| compound | symmetry | system | lab value | theory | cell volume per atom [Å³ per atom] |
|---|---|---|---|---|---|
| Ca1 Mn16 O32 | Pm, no. 6 | - | - | r2SCAN+U | 11.1 |
| Al1 In2 Lu1 S2 Se4 | P1, no. 1 | - | - | r²SCAN | 23.6 |
| Ag3 Ba2 Li1 Y2 | I4mm, no. 107 | - | - | GGA-PBEsol | 27.5 |
| N3 Ti1 W1 | C2/m, no. 12 | NSP calculation | - | r²SCAN | 11.1 |
| Al2 Cu1 Zr1 | P4/mmm, no. 123 | - | - | DFT-LDA | 15.5 |
| InAl3Sb2As2 | Cm | -1.6% biaxial strain in the (010) plane | - | r²SCAN | 26.8 |
| Hg1 Se1 Sn1 Te1 | P6<sub>3</sub>mc, no. 186 | - | - | rev-vdW-DF2 | 33.7 |
| Ag2 Ca1 S4 W1 | P-1, no. 2 | - | - | r²SCAN | 20.8 |
| Mg3 Ni1 O4 | Pm-3m, no. 221 | uniaxially strained by -3% along [110] | - | r2SCAN+rVV10 | 9.0 |
| Al1 Ta1 | I4<sub>1</sub>/amd, no. 141 | - | - | PET-MAD-S 1.6 (machine-learned potential) | 16.5 |
| O5 S2 Sm2 Ti2 | I4/mmm, no. 139 | - | volume = 15.22 Å³/atom (diffraction) | r²SCAN | 15.3 |
| layered perovskite Ca<sub>2</sub>Nb<sub>2</sub>O<sub>7</sub> | P2<sub>1</sub>, no. 4 | - | volume = 12.75 Å³/atom (diffraction) | HSE | 12.7 |
| Hf1 Ir9 Nb2 | P-3m1, no. 164 | - | - | SevenNet-0 (machine-learned potential) | 15.3 |
| In3 Ir1 | Pnma, no. 62 | - | - | r²SCAN | 20.9 |
| Co1 Pt4 | I4/mmm, no. 139 | - | - | r²SCAN | 14.5 |
| H1 Pa1 Se1 Te1 | R3m, no. 160 | - | - | r2SCAN+rVV10 | 23.5 |
| Ni3 Pb4 Pt2 | P3m1, no. 156 | - | - | HSEsol | 18.2 |
| Cd2ZnS2Se | P3m1 | at 1.5 GPa | - | Stillinger-Weber (force field) | 23.5 |
| Au1 Br2 Rb1 | R-3m, no. 166 | - | - | r2SCAN+rVV10 | 47.8 |
| Ge1 Sc4 Sn1 Te8 | C222, no. 21 | - | - | r²SCAN | 30.2 |
| Fe5 Pd2 Rh2 | C2/m, no. 12 | - | - | r²SCAN | 13.4 |
| C14 TaCo<sub>2</sub> | P6<sub>3</sub>/mmc, no. 194 | - | TaCo2 (Fd-3m): volume = 12.59 Å³/atom (diffraction) | AM05 | 12.1 |
| NaPdAu3C6N6 | P312 | at 12 GPa | - | MACE-MPA-0 (machine-learned potential) | 13.3 |
| CuZn2WO6 | P21/c | - | - | r²SCAN | 10.6 |